First-principles data

Calculations on SiC (Cmmm, #65) (at 4 GPa) with PET-OMAD-S+D3(BJ) (machine-learned potential) yield a volume of 13.6 Å^3/atom. Experimentally, SiC (24-layer polytype, R3m) at ambient pressure has a volume of 10.37 Å³/atom (diffraction). Calculations on Mg3NbIr4 (P4/mmm, #123) with r2SCAN+SOC yield a volume of 15.0 Å^3/atom. Calculations on La3Ir2Sn4 (C2/m, #12) with r2SCAN yield a volume of 26.2 Å^3/atom. With r2SCAN+rVV10, we obtain for Pd2SeS (Ama2, #40) a volume of 18.5 Å^3/atom. With r2SCAN+rVV10, we obtain for C5H5BClNO2 (P2_1/c, #14) a volume of 10.6 Å^3/atom. Measurements on it find a volume of 11.15 Å³/atom (120 K, diffraction). With r2SCAN+rVV10, we obtain for Cr9Te (P4/nmm, #129) a volume of 15.7 Å^3/atom. Calculations on AgRhCl4 (C2/m, #12) with r2SCAN+rVV10 yield a volume of 21.8 Å^3/atom. Calculations on Sr2PdZn (Amm2, #38) with r2SCAN+rVV10 yield a volume of 28.8 Å^3/atom. With r2SCAN, we obtain for CaZr(PO4)2 (C2/m) a volume of 13.2 Å^3/atom. With r2SCAN+U, we obtain for K2CoP4O12 (Cc, #9) a volume of 13.7 Å^3/atom. Calculations on FePdAs6 (C2/m) with r2SCAN yield a volume of 18.6 Å^3/atom. With MACE-MPA-0 (machine-learned potential), we obtain for Pt5InGe (P4/mmm, #123) (ε_biax = -1.5% in the (001) plane) a volume of 16.5 Å^3/atom.